Crystal	Space group	System	Method	Remark	Result	expt.
Co₂Sc₂Pa	Immm, No. 71	-	r2SCAN	-	Fermi-level density of states 0.89 per eV per atom	-
pseudocubic Si₃P₄	P4̄3m, No. 215	-	PBEsol	-	vL (polycrystal) 7.438 km/s; speed of sound (shear waves, polycrystal) 4.564 km/s; θD from elastic constants 570.4 K	-
Ba6Pd2Au	C2/m	-	r²SCAN+rVV10	-	worst-axis ρ0λ 35.2 ×10⁻¹⁶ Ω m²; degree of transport spin polarisation 23 %	-
SnIn₄Rh₅	P4/mmm, No. 123	-	r2SCAN	-	occupation n_4d per Rh atom 8.5; centre of gravity of the occupied Rh 4d states with respect to the Fermi energy -2.56 eV; occupation n_5s per In atom 1.0; centre of gravity of the occupied In 5s states with respect to the Fermi energy -6.97 eV; occupation n_5p per In atom 2.0; centre of gravity of the occupied In 5p states with respect to the Fermi energy -4.21 eV	-
Al₂Ni₃Y	P6/mmm, No. 191	-	r2SCAN	-	interband ε2 at 3 eV 9.4; interband ε2 at 5 eV 6.4	-
BaSr2As2	P-3m1	interstitial Ba, in the growth that favours it most	r²SCAN+rVV10 with HSE06 band edges	further charges may be stable	formation energy for EF in the middle of the band gap 0.87 eV	-
SrTiN2	P4/nmm	-	r²SCAN+SOC	The undoped crystal's own electrons and holes change the coefficient by 10 μV/K or more up to 10¹⁸ per cm³ at 900 K, and the second set's often at heavier doping and lower temperature too. Those values hang on the gap, and on giving electrons and holes the same relaxation time. r2SCAN usually makes a gap too narrow. HSE06 gives these bands a gap of 1.94 eV	intrinsic Saa(600 K) -377 μV/K; intrinsic Saa(900 K) -235 μV/K; Sc (undoped, 600 K) 1294 μV/K; Sc (undoped, 900 K) 952 μV/K	-
Tl3AgU2Te6	C2/m	-	r²SCAN+rVV10	-	Tl 6s partial density of states at the Fermi level per eV per Tl atom 0.004; Tl 6p partial density of states at the Fermi level per eV per Tl atom 0.014; Ag 4d partial density of states at the Fermi level per eV per Ag atom 0.008; U 6d partial density of states at the Fermi level per eV per U atom 0.079; U 5f partial density of states at the Fermi level per eV per U atom 0.85; Te 5s partial density of states at the Fermi level per eV per Te atom 0.004	-
TcTe₂O₆	I4cm, No. 108	-	r2SCAN	-	magnetic energy difference ΔE = E_other − EFM (lowest-energy other order) -384 meV per magnetic atom	-
C11H10O2	P-1	-	HSE06	-	calculated direct gap Eg^dir 3.53 eV; calculated band gap with SOC 3.51 eV	-
PtS₂/WSSe vdW heterojunction	-	-	HSE06 with r²SCAN's spin-orbit shift	-	calculated energy gap of WSSe 1.90 eV; calculated energy gap of PtS₂ 2.62 eV	-
Sr2Rh3PtAs4	P-4m2	-	r2SCAN	-	unscreened Drude plasma energy 4.22 eV; smallest eigenvalue of the unscreened plasma frequency tensor 2.65 eV; first (lowest) plasmon energy 16.38 eV; plasmonic figure of merit −ε′/ε″ at 633 nm 0.35; solar energy absorption of an opaque layer 42 %; visible transmittance T_vis at a film thickness of 10 nm 42 %	-
Ga₃AgLa₃Ge₂	P6̄2m, No. 189	-	r2SCAN	-	worst-axis ρ0λ 29.5 ×10⁻¹⁶ Ω m²	-
Ti₃CO₂	Fddd, No. 70	-	r2SCAN	-	elastic constant C11 407 GPa; elastic constant C12 125 GPa; elastic constant C13 161 GPa; elastic constant C22 433 GPa; elastic constant C23 131 GPa; elastic constant C33 395 GPa	-
wolframite-type MgWO4	P2/c	-	r2SCAN	-	average volume per atom 10.9 Å³ per atom	volume = 11.00 Å³/atom (diffraction)
Li₃TaO₄ (lithium orthotantalate)	P2/c, No. 13	holes	HSE06+SOC	-	thermopower at 600 K for a doping level of 1e+18 cm⁻³ 813 μV/K; thermopower at 600 K for a doping level of 1e+19 cm⁻³ 615 μV/K; thermopower at 600 K for a doping level of 1e+20 cm⁻³ 417 μV/K; thermopower at 600 K for a doping level of 1e+21 cm⁻³ 226 μV/K	-
InKO₂	P6₃/mmc, No. 194	-	LDA	without LO-TO splitting	highest-frequency Γ mode without LO–TO splitting 519 cm^-1	-
Sr₃WO₆ (tristrontium tungstate)	C2/m, No. 12	(111) surface plane, O termination above O and O, from the bulk band edges	r2SCAN	-	surface ionisation energy 5.68 eV	-
CsBF4	Pnma	-	r2SCAN	-	phonon cutoff frequency 1154 cm^-1; highest zone-centre LO frequency 1154 cm^-1; average phonon frequency 382 cm^-1; ΘD from the first moment of the phonon DOS 733 K; maximum phonon gap 252 cm^-1; phonon zero-point energy EZP 71.0 meV/atom	-
Ti₂MnS₆	P3̄m1, No. 164	-	r²SCAN+rVV10	-	DOS effective mass md* of the conduction band 2.4 m0; effective density of states in the conduction band at room temperature 9.2e+19 cm⁻³; energy offset of the next same-spin conduction band 0.10 eV; opposite-spin CB edge relative to the overall CB minimum 0.00 eV; effective mass of holes 0.48 m0; hole density-of-states effective mass 1.6 m0	-
MnGa2S4	P-42m	-	r2SCAN	-	distance between the nearest gallium and sulfur atoms 2.29 Å; distance between the nearest manganese and sulfur atoms 2.41 Å	-
AuCuRhMn	I4̄m2, No. 119	-	r2SCAN	-	worst-axis ρ0λ 17.3 ×10⁻¹⁶ Ω m²	-
Sn₂ZrSSe₅	P3m1, No. 156	-	r²SCAN+rVV10	-	average volume per atom 25.5 Å³ per atom	-
Au₂Ba₃As₄	C2/m, No. 12	-	r²SCAN+rVV10	-	average Bader volume of Ba 26.9 Å³; average Bader volume of Au 27.4 Å³; average Bader volume of As 28.6 Å³	-